Calculated properties

According to DFT-r2SCAN, trigonal SrYNi$_2$As$_2$ (No. 164) has a Sr 4d contribution to N(E$_F$) in states per eV per Sr atom of 0.093, an Y 4d contribution to N(E$_F$) in states per eV per Y atom of 0.20, a Ni 3d contribution to N(E$_F$) in states per eV per Ni atom of 0.42, an As 4s contribution to N(E$_F$) in states per eV per As atom of 0.010 and an As 4p contribution to N(E$_F$) in states per eV per As atom of 0.21.
At the DFT-r2SCAN level, monoclinic Ca$_2$MgTaO$_6$ (No. 14) shows a total spin magnetization with SOC of 1.00 μB per formula unit.
At the DFT-r2SCAN level, TbAl2 (Fd-3m) shows an intraband plasma frequency of 3.64 eV, a square root of the mean-square Fermi velocity of 3.57 ×10⁵ m/s and a bulk resistivity × electron mean free path of 16.8 ×10⁻¹⁶ Ω m².
According to PBEsol+DMFT, tetragonal Sc$_4$FeCo (No. 123) has a largest paramagnetic-state d-shell local moment at long times of 0.400 Bohr magnetons, a largest instantaneous d-electron local moment of 1.641 Bohr magnetons and a quasiparticle mass renormalisation of 1.326.
According to DFT-r2SCAN, monoclinic Ca$_3$CePu$_2$N$_6$ (No. 12) has a calculated bandgap energy of 0.43 eV.
At the r2SCAN+D3(BJ) level, trigonal KLuSe$_2$ (No. 164) shows a volume of 27.6 Å³ per atom.
Measurements on CS2 (Cmce) find a highest zone-centre phonon of 1530 cm⁻¹ (ATR infrared). According to MACE-MPA-0+D3(BJ) (machine-learned potential), CS2 (Pa-3) (remark: without LO-TO splitting) has a highest Γ-point phonon frequency of 1528 cm^-1.
According to DFT-r2SCAN, B5PAs2Sb2 (I-4m2) has an average electron effective mass of 0.44 m_e.
According to Boltzmann equation in PET-MAD, on a structure that the potential relaxed and DFT didn't, tetragonal La$_4$BiO$_4$I (No. 123) (temperature: 300) has a relative coherence contribution to the lattice thermal conductivity at 300 K (BTE, machine-learned potential) of 2.00 %, a 4ph share of the total scattering rate of heat-carrying phonons at 300 K (phonon BTE with an ML potential) of 17.0 %, a phonon mean free path at 50% cumulative lattice thermal conductivity at 300 K (BTE, machine-learning potential) of 16.6 nm, a κ$_L$ along a at 300 K (MLIP, BTE) of 5.92 W/m·K, a κ$_{lat}$ along the b axis at 300 K from the phonon Boltzmann equation with a machine-learned potential of 5.92 W/m·K and a lattice contribution to the c-axis thermal conductivity at 300 K from Boltzmann transport theory with a machine learning potential (MLP) of 0.86 W/m·K.
According to DFT-r2SCAN, monoclinic BaCuZnP$_2$ (No. 12) has an electron occupation of the 3p subshell per phosphorus atom of 4.5 and an occupied P 3p band centre relative to E$_F$ of -2.64 eV.
According to DFT-r2SCAN, tetragonal Ca$_2$ZnAl$_7$ (No. 99) has a L* value of 82, an a* coordinate in CIELAB color space of 1, a colour coordinate b* of -4 and a colour coordinate C* (CIELAB) of 4.
According to DFT-r2SCAN, triclinic Nb$_3$S$_5$ (No. 1) has a Nb 4d contribution to N(E$_F$) in states per eV per Nb atom of 0.17 and a S 3p contribution to N(E$_F$) in states per eV per S atom of 0.028.
According to HSE06+D3(BJ), triclinic C$_6$H$_8$I$_4$Hg$_2$N$_2$ (No. 2) has a formation energy from the elements of -0.24 eV/atom.
According to r2SCAN+rVV10, monoclinic AcIn$_2$PuTe$_4$ (No. 10) has a magnitude of the Pu spin magnetic moment with spin-orbit coupling of 4.85 Bohr magnetons.
At the r2SCAN+rVV10 level, the (010) surface of SiTe2 (Ibam) shows an E$_{surf}$ of 0.16 J/m².
According to r2SCAN with HSE06 band edges, ErSi on a SiGe (110) substrate (remark: 4f levels left out) has an n-type SBH of 0.703 eV and a p-type SBH of 0.332 eV.
At the r2SCAN+rVV10 level, orthorhombic Ag$_2$SnSeS$_2$ (No. 36) shows an energy of the nonpolar reference structure relative to the polar phase of 88.0 meV/atom.
At the DFT-HSE06 level, a nearest-neighbor Al$_{\mathrm{Ge}}$–Y$_{\mathrm{Ge}}$ pair in hexagonal GeO$_2$ (remark: Al_Ge–Y_Ge can rearrange into a lower defect; the host may rearrange around Al_Ge–Y_Ge(+2); another spin is within 0.1 eV) shows a net spin moment at charge +2 of 4 Bohr magnetons.
According to r2SCAN+rVV10, a (101)-oriented surface of tetragonal Ba$_7$SnBi$_2$O$_2$ (No. 139) (top layer half a plane of Ba, then BaO) has an E$_{surf}$ of 0.68 J/m².
At the r2SCAN+U level, Na2FeU2(C2O4)6·4H2O (P-1) shows a magnitude of the Fe spin magnetic moment with spin-orbit coupling of 3.54 Bohr magnetons, a magnitude of the U spin magnetic moment with spin-orbit coupling of 1.65 Bohr magnetons and a total spin magnetization with SOC of 7.81 μB per formula unit.
According to r2SCAN+rVV10, monoclinic C$_4$H$_{10}$Bi (No. 14) has a C44 of 4.7 GPa, a C55 of 6.7 GPa, a C66 of 7.7 GPa, a C15 of -0.9 GPa, a C25 of -0.2 GPa and a C35 of 2.0 GPa.
According to vdW-DF-cx, Sb(SeO3)F3 (R-3m) has an interlayer slip barrier per unit area of 0.60 meV/Å^2 and a barrier height for layer gliding (at the higher-barrier gap where there are two) of 0.91 meV/Å^2.
At the DFT-r2SCAN level, tetragonal LaTiPt$_2$Zn (No. 119) shows an Im ε$_{inter}$ at ħω = 0.5 eV of 77, an Im ε$_{inter}$ at ħω = 0.75 eV of 55, an Im ε$_{inter}$ at ħω = 1 eV of 33, an Im ε$_{inter}$ at ħω = 1.25 eV of 21, an Im ε$_{inter}$ at ħω = 1.5 eV of 19 and an Im ε$_{inter}$ at ħω = 2 eV of 19.
According to DFT-r2SCAN, CaAg on a Ge (111) substrate has an interface energy E$_{int}$ of -0.44 J/m².
According to DFT-r2SCAN, Bi4MnS7 (C2/m) has a C11 of 68.5 GPa, a C12 of 27.0 GPa, a C13 of 20.1 GPa, a C22 of 97.6 GPa, a C23 of 15.9 GPa and a C33 of 56.1 GPa.
According to r2SCAN + SOC, holes in BaGe (Cmcm) (remark: The undoped crystal's own electrons and holes change the coefficient by 10 μV/K or more up to 10²⁰ per cm³ at 300 K, up to 10²¹ at 600 K and up to 10²¹ at 900 K, and the second set's often at heavier doping and lower temperature too. Those values, of which some even have their sign reversed, hang on the overlap, and on giving electrons and holes the same relaxation time. r2SCAN can close a real gap. HSE06 gives these bands no gap) has a Seebeck coefficient at 600 K and a carrier concentration of 1e+18 cm⁻³ of -13 μV K⁻¹, a Seebeck coefficient at 600 K and a carrier concentration of 1e+19 cm⁻³ of -13 μV K⁻¹, a Seebeck coefficient at 600 K and a carrier concentration of 1e+20 cm⁻³ of -10 μV K⁻¹ and a Seebeck coefficient at 600 K and a carrier concentration of 1e+21 cm⁻³ of 14 μV K⁻¹.
At the DFT-r2SCAN level, hexagonal La$_5$Cu$_{19}$P$_{12}$ (No. 189) shows a La 5d contribution to N(E$_F$) in states per eV per La atom of 0.20, a La 4f contribution to N(E$_F$) in states per eV per La atom of 0.085, a Cu 3d contribution to N(E$_F$) in states per eV per Cu atom of 0.14 and a P 3p contribution to N(E$_F$) in states per eV per P atom of 0.35.
According to r2SCAN+U, Ca2YMoO6 (P21/c) has a mean-field ordering temperature of 12 K, a paramagnetic Curie–Weiss temperature of 12 K and a magnon bandwidth of 19 meV.
According to r2SCAN with the coupling to phonons, monoclinic La$_2$PtGe (No. 11) has an electronic specific heat coefficient γ calculated with r2SCAN of 3.53 mJ/(mol K²).
According to r2SCAN+rVV10, the orthorhombic BaCu$_4$S$_3$ (010)/rhombohedral NaTmS$_2$ (0001) interface has a work of separation per unit area of 1.06 J/m², a d$_{min}$ (film–substrate) of 2.58 Å and an interfacial dipole of 1.47 eV.
At the DFT-r2SCAN level, tetragonal LaNiSi$_3$ (No. 107) shows a Re ε$_r$ at 633 nm wavelength of 2.7 and an imaginary relative permittivity (2nk) at 633 nm of 27.
At the r2SCAN+rVV10 level, the hexagonal C (0001)/hexagonal Si$_3$N$_4$ (0001) interface, fit 2 (remark: this method failed a lab check: work of separation) shows a work of separation per unit area of 0.348 J/m².